Calculated properties

Compound  Space group  Case  Functional  Remark  Result  measured
Ge2Bi2Se5  -  2D slab  GW (G0W0@r2SCAN)  -  theoretical smallest direct gap 1.072 eV  -
monoclinic AgHg2InS4  Cm  -  r2SCAN+rVV10  -  bulk modulus 56 GPa  -
cubic ScCu4Sn  F-43m  -  optB88-vdW  -  volume 15 Å³ per atom  -
tetragonal NbTiPd2Cu2Al2  P-4m2  -  r²SCAN  -  formation energy -0.5 eV per atom  -
triclinic Hg2Mo2O7  P-1  at 300 K  r²SCAN  -  cubic forces at classical thermal displacements percent of harmonic 15; four phonon percent of heat carrying phonons scattering 18; tunnelling percent of conductivity 17  -
cinnabar HgTe  -  -  GW (G0W0@r2SCAN)  -  theoretical band gap 1.0 eV  HgTe (zincblende, F-43m): band gap = 0.0 eV (298 K, zero-gap, direct)
hexagonal Pd6In2P  P-62m  -  r²SCAN  -  interband ε2 (0.5 eV) 47; interband ε2 (0.75 eV) 30; interband ε2 (1 eV) 17; interband ε2 (1.25 eV) 15; interband ε2 (1.5 eV) 18; interband ε2 (2 eV) 28  -
monoclinic SnH2F4  Cc  -  r2SCAN+rVV10 shifted to the HSE06 gap  -  onset of direct absorption at 1 per μm 5.79 eV; theoretical onset above band gap 0.08 eV; onset of direct absorption at 10 per μm 6.13 eV; direct absorption at 589 nm 0.00 per μm; efficiency of an ideal solar cell 0.5 μm thick by direct absorption 0.0 %  -
Os3Si4P3  Im-3m  -  r²SCAN  -  shear modulus 137 GPa; Young's modulus 338 GPa  -
V6Mo  -  (100) film, about 9 Å thick ({332} on the underlying cubic axes), with Ta for the outermost V  BEEF-vdW  -  work function 3.9 eV  -
trigonal ZnIrAsO6  P-31c  -  r²SCAN  -  mean Bader charge (Zn) 1.46 e; mean Bader charge (Ir) 2.03 e; mean Bader charge (As) 2.80 e; mean Bader charge (O) -1.05 e  -
orthorhombic Mg8B5N10I  Imma  hydrogen in an interstitial position  HSE  -  transition level above valence band (+1/-1) 2.87 eV; transition level below conduction band (+1/-1) 1.06 eV  -
SrInBF6  P1  sheet, 2 layers  r2SCAN+rVV10  doubtful  hole mass (harmonic mean over directions) 2.846 m_e  -
L12 FePd3  -  -  r2SCAN+rVV10  -  density of states within about 0.4 eV of the Fermi level 0.719 states/eV per atom; spin polarisation near the Fermi level -42.68 %; largest spin moment on one atom 3.585 μB  ordered moment = 2.73 μB (Cu3Au type, for Fe, 300 K, neutron diffraction and magnetization)
CsAgBiBr6  C2  -  r2SCAN+rVV10 shifted to the HSE06 gap  -  refractive index at 589 nm (at 34° from a) 1.89; refractive index at 589 nm (at 38° from c) 2.57; refractive index at 589 nm (along b) 2.94  -
rhombohedral Bi2MgHfO6  R3  -  r²SCAN  -  static dielectric constant 36  -
monoclinic AcN2  C2/c  -  r²SCAN  -  volume 16 Å³ per atom  -
D022 VAl3  -  -  r2SCAN-L  -  formation energy -0.3 eV per atom  formation enthalpy = -111 kJ/mol (at 298 K, by calorimetry)
tetragonal AgGa2AsSe2  I-4m2  electrons as charge carriers  HSE06 + spin-orbit coupling  -  Seebeck coefficient at 300 K (doping 1e+18 per cm³) -206 μV/K; Seebeck coefficient at 300 K (doping 1e+19 per cm³) -69 μV/K  -
HoCd2  P6/mmm  -  r²SCAN  -  density 9.08 g/cm³; energy above competing phases -27 meV/atom; states at Fermi level 0.64 per eV per atom  -
tetragonal LaRhCuSi2  I-4m2  -  r²SCAN  -  interband ε2 (3 eV) 11; interband ε2 (5 eV) 9.2  -
Y3PdAl3Sn2  P-62m  -  r²SCAN  -  plasma frequency 3.17 eV; rms Fermi velocity 4.48 ×10⁵ m/s; resistivity times mean free path 24.3 ×10⁻¹⁶ Ω m²; lowest plasma frequency 2.69 eV; highest plasma frequency 3.39 eV; resistivity times mean free path along best axis 21.3 ×10⁻¹⁶ Ω m²  -
matlockite-type BaClF  -  -  BEEF-vdW  -  lattice constant a 4.469 Å; lattice constant c 7.422 Å  a = 4.39, c = 7.23 Å (E0_1 type)
trigonal Ni2RhIr2  P-3m1  -  r²SCAN  -  resistivity times mean free path along worst axis 9.06 ×10⁻¹⁶ Ω m²; spin polarisation of current 16 %  -
tetragonal MnSn4  I4/mmm  -  r2SCAN+DMFT at 600 K with a fixed double counting  -  magnetic ions' share of the states at the poorer edge of the gap by DMFT, taken as 0 if there is no gap or a wide band sets it 0.00 %  -
tetragonal Ag4SiP8  I4_1/a  -  r²SCAN  -  mean Bader basin volume (Ag) 20.1 Å³; mean Bader basin volume (Si) 8.7 Å³; mean Bader basin volume (P) 19.7 Å³  -
chalcopyrite AgInS2  I-42d  -  r2SCAN with HSE06 band edges  -  p type limit above valence band 0.08 eV; n type limit below conduction band -0.18 eV  -
tetragonal Li2BaSrSb2  P-4m2  -  LDA  -  theoretical band gap 1.4 eV  -
Fe3Ga/β-Ga2O3(100) interface  -  -  r2SCAN with HSE06 band edges  this method failed its lab check  electron barrier 0.45 eV; hole barrier 3.74 eV  -
tetragonal Y2Sb  I4/mmm  -  r2SCAN+rVV10  metallic, and in good metals electrons carry most of the heat  bulk over shear modulus 1.63; longitudinal sound speed 4.39 km/s; transverse sound speed 2.55 km/s; mean sound speed 2.83 km/s; Debye temperature 278 K; minimum lattice thermal conductivity 0.57 W/(m K)  -
cubic Bi  Fm-3m  no spin  r²SCAN  -  volume 31 Å³ per atom  Bi (R-3m): volume = 35.38 Å³/atom (diffraction)
cubic TaMnRuSn  F-43m  -  r²SCAN  -  net magnetic moment 0.0 μB per atom  -